Compound; Space group; Case; Theory; Result; lab value
IrZnGe2; Cmcm, #63; -; r2SCAN; "E above hull 45 meV per atom; cohesive energy 4.28 eV atom⁻¹; N(EF) 0.31 per eV per atom; γ_bare 2.96 mJ/(mol K²); crystallographic density Dx 10.44 g/cm³; DFT+SOC formation energy -0.184 eV atom⁻¹"; -
Tl3Mn2HfSe6; C2/m, #12; -; r2SCAN+rVV10; "E above hull 16 meV per atom; cohesive energy 3.95 eV atom⁻¹; N(EF) 0.32 per eV per atom; γ_bare 9.1 mJ/(mol K²); crystallographic density Dx 7.73 g/cm³; DFT+SOC formation energy -0.845 eV atom⁻¹"; -
SrLa2Te3; Immm, #71; -; r2SCAN+rVV10; "E above hull 33 meV per atom; cohesive energy 4.86 eV atom⁻¹; N(EF) 0.51 per eV per atom; γ_bare 7.14 mJ/(mol K²); crystallographic density Dx 6.00 g/cm³; DFT+SOC formation energy -1.868 eV atom⁻¹"; -
FeRh4Zn3; Pmmm, #47; -; r2SCAN; "E above hull 13 meV per atom; cohesive energy 4.26 eV atom⁻¹; N(EF) 0.40 per eV per atom; γ_bare 7.52 mJ/(mol K²); crystallographic density Dx 10.34 g/cm³"; -
Ti5Te4; I4/m, #87; -; PBEsol+DMFT; electronic specific-heat coefficient γ 22.311 mJ/(mol K²); -
Ba3(AsO4)2; R-3m; -; r2SCAN, quasi-harmonic to first order, at constant pressure, with the electrons' part, if any; r2SCAN isobaric heat capacity at 300 K 261 J/(mol K); heat capacity 257.2 J/(mol K) (298.15 K)
Ti2N; R-3m; -; r2SCAN; "E above hull 77 meV per atom; cohesive energy 6.10 eV atom⁻¹; N(EF) 0.41 per eV per atom; γ_bare 2.88 mJ/(mol K²); crystallographic density Dx 4.87 g/cm³"; Ti2N (P42/mnm): density 4.913 g/cm³ (X-ray density)
Ti3S3Se2Te; P3m1, #156; -; PBEsol+DMFT; electronic specific-heat coefficient γ 10.377 mJ/(mol K²); -
Sc2AuGa; P4/mmm, #123; -; r2SCAN; "E above hull 28 meV per atom; cohesive energy 4.32 eV atom⁻¹; N(EF) 0.66 per eV per atom; γ_bare 6.20 mJ/(mol K²); crystallographic density Dx 7.72 g/cm³; DFT+SOC formation energy -0.760 eV atom⁻¹"; -
ordered BaAu3In0.5Ga0.5; C2/m, #12; -; r2SCAN; "E above hull 67 meV per atom; cohesive energy 3.55 eV atom⁻¹; N(EF) 0.34 per eV per atom; γ_bare 4.00 mJ/(mol K²); crystallographic density Dx 10.48 g/cm³; DFT+SOC formation energy -0.557 eV atom⁻¹"; -
Ho3CuSiS7; P63, #173; -; r2SCAN; "vibrational contribution to the entropy at 50 K 36 J/(mol K); vibrational contribution to the entropy at 100 K 114 J/(mol K); vibrational contribution to the entropy at 200 K 252 J/(mol K); vibrational contribution to the entropy at 298 K 353 J/(mol K); vibrational contribution to the entropy at 600 K 548 J/(mol K); vibrational contribution to the entropy at 1000 K 698 J/(mol K)"; -
Mn2GaCr3S8; R-3m; -; r2SCAN; "vibrational contribution to the entropy at 50 K 21 J/(mol K); vibrational contribution to the entropy at 100 K 88 J/(mol K); vibrational contribution to the entropy at 200 K 238 J/(mol K); vibrational contribution to the entropy at 298 K 354 J/(mol K); vibrational contribution to the entropy at 600 K 584 J/(mol K); vibrational contribution to the entropy at 1000 K 759 J/(mol K)"; -
Ru2Ir; Pnma, #62; -; r2SCAN; "E above hull 0.0 meV per atom; cohesive energy 6.63 eV atom⁻¹; N(EF) 0.75 per eV per atom; γ_bare 5.31 mJ/(mol K²); crystallographic density Dx 15.91 g/cm³; DFT+SOC formation energy -0.062 eV atom⁻¹"; -
HfTiAgAu; P4mm, #99; -; r2SCAN; "E above hull 39 meV per atom; cohesive energy 4.64 eV atom⁻¹; N(EF) 0.55 per eV per atom; γ_bare 5.16 mJ/(mol K²); crystallographic density Dx 12.14 g/cm³; DFT+SOC formation energy -0.320 eV atom⁻¹"; -
ThP (thorium monophosphide); Fm-3m, #225; -; r2SCAN; "E above hull 0.0 meV per atom; cohesive energy 6.40 eV atom⁻¹; N(EF) 0.60 per eV per atom; γ_bare 2.84 mJ/(mol K²); crystallographic density Dx 8.64 g/cm³; DFT+SOC formation energy -1.739 eV atom⁻¹"; cohesive energy 1270 kJ/mol (heats of formation), density 8.81 g/cm³ (cubic), formation enthalpy -361.3 kJ/mol, or -1.872 eV/atom (298 K, relative to white phosphorus)
Tl4SiS4; Cc, #9; -; r2SCAN+rVV10; "constant-volume heat capacity (Cv, 50 K) 112.5 J/(mol K); constant-volume heat capacity (Cv, 100 K) 156.6 J/(mol K); constant-volume heat capacity (Cv, 200 K) 193.5 J/(mol K); constant-volume heat capacity (Cv, 298 K) 207.9 J/(mol K); constant-volume heat capacity (Cv, 600 K) 219.6 J/(mol K); constant-volume heat capacity (Cv, 1000 K) 222.3 J/(mol K)"; -
Sc2Zr; R32, #155; -; r2SCAN; "E above hull 20 meV per atom; cohesive energy 4.57 eV atom⁻¹; N(EF) 1.12 per eV per atom; γ_bare 7.95 mJ/(mol K²); crystallographic density Dx 4.14 g/cm³"; -
MgPd6Te; P4/mmm, #123; -; r2SCAN; "E above hull 61 meV per atom; cohesive energy 3.92 eV atom⁻¹; N(EF) 0.54 per eV per atom; γ_bare 10.24 mJ/(mol K²); crystallographic density Dx 10.36 g/cm³; DFT+SOC formation energy -0.341 eV atom⁻¹"; -
MgPdGa; P-6m2; -; PBEsol+DMFT; electronic specific-heat coefficient γ 2.022 mJ/(mol K²); -
Cs6Rb3Al3H4F14; Immm, #71; -; a learned potential, harmonic, on a structure that the potential relaxed and DFT didn't; "ω_upper/ω_lower of the lowest phonon gap (MLIP, 1 if none) 1.43; ZPE (MLIP) 59.1 meV per atom; MLIP vibrational entropy S_vib at 298 K 894 J/(mol K)"; -
BiPdSbO6; P312; -; r2SCAN; "constant-volume heat capacity (Cv, 50 K) 31.5 J/(mol K); constant-volume heat capacity (Cv, 100 K) 72.0 J/(mol K); constant-volume heat capacity (Cv, 200 K) 133.2 J/(mol K); constant-volume heat capacity (Cv, 298 K) 170.1 J/(mol K); constant-volume heat capacity (Cv, 600 K) 207.9 J/(mol K); constant-volume heat capacity (Cv, 1000 K) 217.8 J/(mol K)"; -
Co5Si2B; I4/mcm, #140; -; r2SCAN; "E above hull 27 meV per atom; cohesive energy 5.19 eV atom⁻¹; N(EF) 0.46 per eV per atom; γ_bare 8.64 mJ/(mol K²); crystallographic density Dx 7.56 g/cm³"; -
NbWMo; C2/m, #12; at 16 GPa; PBEsol+DMFT; electronic specific-heat coefficient γ 3.489 mJ/(mol K²); -
KZn4(BO3)3; P2/c, #13; -; r2SCAN; "constant-volume heat capacity (Cv, 50 K) 71 J/(mol K); constant-volume heat capacity (Cv, 100 K) 144 J/(mol K); constant-volume heat capacity (Cv, 200 K) 231 J/(mol K); constant-volume heat capacity (Cv, 298 K) 286 J/(mol K); constant-volume heat capacity (Cv, 600 K) 366 J/(mol K); constant-volume heat capacity (Cv, 1000 K) 400 J/(mol K)"; -
Na3PaPu2Se6; C2/m, #12; -; r2SCAN+rVV10; "E above hull 2 meV per atom; cohesive energy 4.52 eV atom⁻¹; N(EF) 0.70 per eV per atom; γ_bare 19.9 mJ/(mol K²); crystallographic density Dx 6.60 g/cm³; DFT+SOC formation energy -1.674 eV atom⁻¹"; -
Al2CS; P-4m2, #115; -; PET-OMAD-S (machine-learned potential); entropy at 298.15 K 66.52 J/(mol K); -
SiCO4; C2221, #20; -; PET-OMAD-S (machine-learned potential); "direction-averaged CLTE at 300 K 12.63 ppm/°C; overall Grueneisen parameter (T = 300 K) 0.938; CP(T = 300 K) 80.58 J/(mol K); entropy at 298.15 K 67.98 J/(mol K)"; -
YAuIn3; I4mm, #107; -; r2SCAN; "E above hull 113 meV per atom; cohesive energy 3.40 eV atom⁻¹; N(EF) 0.23 per eV per atom; γ_bare 2.65 mJ/(mol K²); crystallographic density Dx 8.61 g/cm³; DFT+SOC formation energy -0.471 eV atom⁻¹"; -
CsCuTeS7; P21; -; r2SCAN+rVV10, quasi-harmonic to first order, at constant pressure, with the electrons' part, if any; r2SCAN isobaric heat capacity at 300 K 235 J/(mol K); -
Sc4PdIn3; P4/mmm, #123; -; r2SCAN; "E above hull 38 meV per atom; cohesive energy 4.06 eV atom⁻¹; N(EF) 0.62 per eV per atom; γ_bare 11.68 mJ/(mol K²); crystallographic density Dx 6.15 g/cm³"; -
La2Rh3Ge5; Ibam, #72; -; r2SCAN; "E above hull 0.0 meV per atom; cohesive energy 5.25 eV atom⁻¹; N(EF) 0.45 per eV per atom; γ_bare 10.6 mJ/(mol K²); crystallographic density Dx 8.36 g/cm³"; Sommerfeld coefficient 20 mJ/(mol K²) (roughly, by relaxation calorimetry, on a polycrystal)
ordered Mg1.5Zn0.5Au; P4/mmm, #123; -; r2SCAN; "E above hull 36 meV per atom; cohesive energy 2.68 eV atom⁻¹; N(EF) 0.27 per eV per atom; γ_bare 1.95 mJ/(mol K²); crystallographic density Dx 8.44 g/cm³; DFT+SOC formation energy -0.447 eV atom⁻¹"; -